[r²SCAN] orthorhombic Ba-Cu-Al compound Ba3Cu2Al9 (Immm): imaginary part of the interband dielectric function at 0.5 eV = 59, imaginary part of the interband dielectric function at 0.75 eV = 49, imaginary part of the interband dielectric function at 1 eV = 33, imaginary part of the interband dielectric function at 1.25 eV = 27, imaginary part of the interband dielectric function at 1.5 eV = 26, imaginary part of the interband dielectric function at 2 eV = 27
[r²SCAN] tetragonal rhodium copper antimonide Rh2CuSb (I4/mmm): R at λ = 450 nm = 45 %, R at λ = 550 nm = 52 %, R at λ = 633 nm = 54 %, R at λ = 650 nm = 54 %
[r²SCAN] tetragonal Rh-Pd-Al compound Rh4PdAl5 (P4/mmm): unscreened intraband plasma energy = 4.46 eV, minimum unscreened plasma energy over polarizations = 4.28 eV, lowest plasmon energy = 19.73 eV, LSPR quality factor −ε′/ε″ (λ = 633 nm) = 0.29, solar absorptance of an opaque sample = 42 %, VLT (10 nm film) = 39 %
[r2SCAN-L] orthorhombic cobalt hafnium silicide Co2HfSi2 (Fmmm): atomic volume = 13.1 Å3/atom
[r²SCAN] L12 TaCo3 (Pm-3m): crystallographic density Dx = 12.56 g/cc, crystal binding energy relative to isolated atoms = 5.57 eV per atom, electronic DOS g(EF) = 0.67 per eV per atom [expt.: density = 12.25 g/cm³ (α, Cu3Au type, X-ray density, metastable phase, X-ray diffraction)]
[r²SCAN] monoclinic potassium calcium manganese telluride K2CaMn2Te4 (Cm): crystallographic density Dx = 4.055 g/cc, mean nearest-neighbour distance = 2.957 Å, a-axis length = 16.89 Å, cell length b = 4.471 Å, c lattice constant = 8.540 Å, β (conventional cell) = 110.4 degrees
[r²SCAN] monoclinic yttrium gallium sulfide Y6GaS5 (C2/m) (remark: metallic, and in good metals electrons carry most of the heat): bulk/shear modulus ratio = 1.55, longitudinal wave speed cL = 5.80 km/s, shear wave velocity = 3.42 km/s, Debye-averaged speed of sound = 3.79 km/s, T_Debye = 402 K, minimum lattice thermal conductivity κ_min = 0.90 W/(m K)
[r2SCAN+SOC] orthorhombic Nb-Os compound Nb11Os (Immm), pressurized to 12 GPa: atomic volume = 16.6 Å3/atom
[r²SCAN] monoclinic calcium fluoride Ca3F7 (C2/m): bulk/shear modulus ratio = 1.98, longitudinal wave speed cL = 5.72 km/s, shear wave velocity = 3.14 km/s, Debye-averaged speed of sound = 3.50 km/s, T_Debye = 446 K, minimum lattice thermal conductivity κ_min = 1.2 W/(m K)
[r²SCAN] tetragonal LaSnOS2 (P4/nmm): C11 = 132 GPa, C12 = 38.2 GPa, C13 = 46.6 GPa, C33 = 61.4 GPa, C44 = 25.4 GPa, C66 = 45.2 GPa
[r²SCAN] tetragonal Sc-Hf-Co compound Sc4HfCo5 (P4/mmm): modulus of the Sc atomic spin moment with SO coupling = 0.37 μ_B, modulus of the Hf atomic spin moment with SO coupling = 0.26 μ_B, modulus of the Co atomic spin moment with SO coupling = 1.15 μ_B, total ms (with SOC) = 1.72 μB per formula unit
[r²SCAN] cubic vanadium ruthenium arsenide VRuAs (F-43m): number of electrons in occupied 3d states per V atom = 3.8, occupied V 3d band centre relative to the VBM = -1.65 eV, number of electrons in occupied 4d states per Ru atom = 7.4, occupied Ru 4d band centre relative to the VBM = -2.74 eV, number of electrons in occupied 4s states per As atom = 1.6, occupied As 4s band centre relative to the VBM = -11.77 eV
[PBEsol] monoclinic ordered CaCu2Se1.5S0.5 (Cm): conduction-band effective mass = 0.12 mₑ
[r2SCAN+rVV10] Ba3ZrAs3 (Cmce): energy above the convex hull = 53 meV per atom, crystal binding energy relative to isolated atoms = 4.42 eV per atom, crystallographic density Dx = 5.04 g/cc
[r2SCAN + spin-orbit coupling] monoclinic Ge3SeS2 (P21/m), electrons (remark: The undoped crystal's own electrons and holes change the coefficient by 10 μV/K or more up to 10¹⁹ per cm³ at 900 K, and the second set's often at heavier doping and lower temperature too. Those values hang on the gap, and on giving electrons and holes the same relaxation time. r2SCAN usually makes a gap too narrow. HSE06 gives these bands a gap of 0.88 eV): thermoelectric power at 600 K and a carrier density of 1e+18 cm⁻³ = -506 uV/K, thermoelectric power at 600 K and a carrier density of 1e+19 cm⁻³ = -322 uV/K, thermoelectric power at 600 K and a carrier density of 1e+20 cm⁻³ = -170 uV/K, thermoelectric power at 600 K and a carrier density of 1e+21 cm⁻³ = -101 uV/K
[r2SCAN+rVV10 shifted to the HSE06 gap] RbTaH2Cl8 (P-1): direct absorption onset at α = 1 μm⁻¹ = 4.15 eV, calculated blueshift of the absorption onset from the bandgap = 0.10 eV, direct absorption onset at α = 10 μm⁻¹ = 4.28 eV, linear absorption coefficient (direct transitions, 589 nm) = 0.00 per μm, ideal solar conversion efficiency of a 0.5 micron thick PV cell without phonon-assisted absorption = 0.0 %
[r²SCAN] K2PtS2 (Immm), +1% biaxial strain in the (010) plane: lowest zone-center optical phonon frequency (negative if imaginary) = 88.44 cm-1, direction-averaged optical dielectric constant = 4.988, mean long-wavelength refractive index = 2.233
[r2SCAN+U] monoclinic SrVSiO5 (C2/c) (remark: has imaginary modes; without LO-TO splitting): highest phonon wavenumber at q = 0 (without LO–TO splitting) = 957 cm-1
[r2SCAN+rVV10] P-4m2 InGaAs2(100) [zincblende (110)] on F-43m BN(110): work of separation W_sep = 0.262 J/m², shortest nearest-neighbour distance across the interface = 3.09 Å, dipole potential step across the interface = 0.106 eV
[PBE0] monoclinic HfO2 (P21/c), In on Hf's site next to N on O's site: metastable (3+/2+) CTL above the VBM = 2.01 eV, metastable (2+/+) CTL above the VBM = 1.95 eV
[r²SCAN] orthorhombic Mg-Rh-Ag compound Mg5Rh2Ag (Pbam): imaginary part of the interband dielectric function at 3 eV = 13, imaginary part of the interband dielectric function at 5 eV = 3.7
[HSE06] cubic silver aluminum chromium sulfide AgAlCr4S8 (F-43m): calculated Eg = 2.35 eV
[HSE06] KBiO3 (Pn-3), O 1s core level: binding energy with respect to the top of the valence band = 525.95 eV
[RPA] WB4 (P63/mmc), on the r2SCAN structure: B0 = 290 GPa [expt.: WB4 (hexagonal hP10, P63/mmc): bulk modulus = 262.5 GPa (single crystal, 295 K, single-crystal X-ray diffraction under pressure to 54 GPa)]